Calculated properties

With r2SCAN+rVV10, we obtain for Br1 Cu2 Hg1 I3 in Cm a formation energy relative to the convex hull of 22 meV/atom, a cohesion energy of 2.40 eV/atom, a crystal density of 6.01 g/cm³ and a formation enthalpy with spin-orbit coupling of -0.273 eV/atom.
Calculations on chalcopyrite CuBSe2 in I-42d with r2SCAN yield a phonon-induced slope of E_g(T) at 300 K without thermal expansion of -0.16 meV/K, a band gap ZPR at fixed lattice parameters of -74 meV and an electron-phonon renormalization of the band gap at 300 K (fixed lattice) of -98 meV.
Calculations on C2 Ca1 O6 Sn1 in R-3 with r2SCAN shifted to the HSE06 gap yield an ordinary-ray index of refraction at a wavelength of 589 nm of 1.96 and a refractive index for 589 nm light polarised parallel to the c-axis of 1.74.
Calculations on Au2 Cs1 K1 in Amm2 with r2SCAN yield an energy offset between the first and second valence bands of 2.42 eV.
With r2SCAN+D3(BJ)-ATM, we obtain for Al2 H3 Rb3 Sb3 Sc1 in R3 a highest zone-center phonon frequency of the computed cell of 1634 cm-1 and a formation energy referenced to the P3m1 phases of RbScSbH and RbAlSbH of 17.55 meV/atom.
Calculations on alpha-germanium telluride with rev-vdW-DF2 yield an E_f of -0.10 eV/atom. In the lab, GeTe (R3m) shows a formation enthalpy of -7.8 kcal/mol (298 K).
Calculations on HP-rubidium triborate with r2SCAN shifted to the HSE06 gap yield a photon energy hν at the 1 per micron onset of direct absorption of 8.48 eV, a calculated optical absorption onset relative to E_g of 0.87 eV, a photon energy hν at the 10 per micron onset of direct absorption of 9.11 eV, a direct-transition absorption coefficient α(589 nm) of 0.00 per μm and an ideal solar cell efficiency for a 0.5 μm thick absorber with direct absorption only of 0.0 %.
Calculations on a two-dimensional (2D) nanosheet of LuOBr (lutetium oxybromide) with HISS+SOC yield a calculated minimum vertical band gap of 5.611 eV.
With r2SCAN+rVV10, we obtain for C6H17Cl2N3O5Pt in P-1 a distance between the nearest nitrogen and hydrogen atoms of 1.02 angstrom, a distance between the nearest hydrogen and carbon atoms of 1.09 angstrom, a distance between the nearest carbon and oxygen atoms of 1.22 angstrom, a distance between the nearest nitrogen and carbon atoms of 1.34 angstrom, a distance between the nearest platinum and oxygen atoms of 2.02 angstrom and a distance between the nearest platinum and chlorine atoms of 2.33 angstrom.
With r2SCAN, we obtain for Al2 Sb1 Zr5 in I4/mcm a CIE L* of 74, an a* of 0.00, a CIE 1976 b* coordinate of 3 and a chroma (C*_ab) of 3.
With r2SCAN, we obtain for As2 Cu2 Na3 Rb1 in Pm a m*_DOS (electrons) of 0.28 m_0, an effective conduction band density of states (300 K) of 3.7e+18 per cm³, an energy separation to the next conduction band of 0.92 eV, an effective mass (holes) of 0.86 m_0, a valence-band density-of-states effective mass of 1.4 m_0 and an effective DOS N_v (T = 300 K) of 4.2e+19 per cm³.
Calculations on CoVO4 in C2/m with r2SCAN+U yield a Pugh's ductility index (B/G) of 2.03, a longitudinal sound velocity of 8.23 km/s, a transverse sound velocity of 4.49 km/s, a Debye-averaged speed of sound of 5.01 km/s, a Debye temperature of 679 K and a minimum lattice contribution to the thermal conductivity of 2.0 W m⁻¹ K⁻¹.
With HSE06, we obtain for Ga1 Ni2 Ru1 in P4/mmm a DOS within ~0.2 eV of E_F of 0.329 states/eV per atom, a spin polarization near E_F of -49.76 % and a maximum local spin moment of 1.395 Bohr magnetons.
Calculations on Ba1 La2 S5 Zn1 in I4/mcm with PBEsol yield a shear modulus μ of 35 GPa and a Young modulus of 88 GPa.
Calculations on Al (111)/HfO2 (001) (tetragonal zirconia structure) with r2SCAN+rVV10 with HSE06 band edges yield a Schottky barrier Φ_n of 1.40 eV. Experimentally, Al on HfO2 has a Schottky barrier for electrons of 2.3 eV (film, zero-field, Al/HfO2/SiO2/Si stack, internal photoemission).
With r2SCAN, we obtain for Au4 Bi1 Ge1 La2 in P-3m1 a distance between the nearest gold and germanium atoms of 2.88 angstrom, a closest Au–Au contact distance of 2.92 angstrom, a distance between the nearest gold and bismuth atoms of 2.98 angstrom and a distance between the nearest lanthanum and gold atoms of 3.08 angstrom.
Calculations on Cu2GeS3 in Imm2 (+1.5% biaxial strain in the (100) plane) with r2SCAN yield a calculated energy gap of 0.00 eV. As measured, unstrained Cu2GeS3 (Cc) has a band gap of 1.59 eV (exciton photoluminescence).
With r2SCAN, we obtain for In2F3 in P-1 a C45 of 4.5 GPa, a C46 of 1.6 GPa and a C56 of -0.3 GPa.
Calculations on the (110) surface of FeIr7 in Fm-3m (ending in half a plane of Ir over FeIr3) with r2SCAN yield a local magnetic moment of the topmost Fe atoms of 3.44 Bohr magnetons.
Calculations on Ag1 Au5 Zn2 in Immm with r2SCAN yield an electric field gradient (EFG) V_zz at silver nuclei of 4.26 ×10²¹ V/m², an Ag quadrupolar asymmetry parameter η_Q of 0.29, an electric field gradient (EFG) V_zz at zinc nuclei of 6.25 ×10²¹ V/m², a Zn quadrupolar asymmetry parameter η_Q of 0.48, a Zn quadrupolar coupling constant C_Q (absolute value) of 18.4 MHz and a frequency of the uppermost Zn NQR line of 5.31 MHz.
Calculations on Mg4Rh2Ag3 in P-3m1 with r2SCAN yield a spectral width of the hyperbolic regime of 0.00 eV and an average interband ε₂ between 800 and 2500 nm of 40.
With HSE06, we obtain for Co1 I1 Te1 in Pmmn (uniaxial ε_[100] = +2.4%, ε_⊥ = 0) a calculated energy gap of 0.00 eV.
Calculations on Li2 Se4 Tl1 V1 in I-42m with r2SCAN+rVV10 yield a formation energy relative to the convex hull of 62 meV/atom, a cohesion energy of 3.56 eV/atom, a crystal density of 4.88 g/cm³ and a formation enthalpy with spin-orbit coupling of -0.879 eV/atom.
With PBEsol, we obtain for F6 Ni1 Sn1 in R-3 (5 GPa) a minimum optical phonon frequency ω_min at the Γ point (imaginary modes negative) of 150.7 cm-1.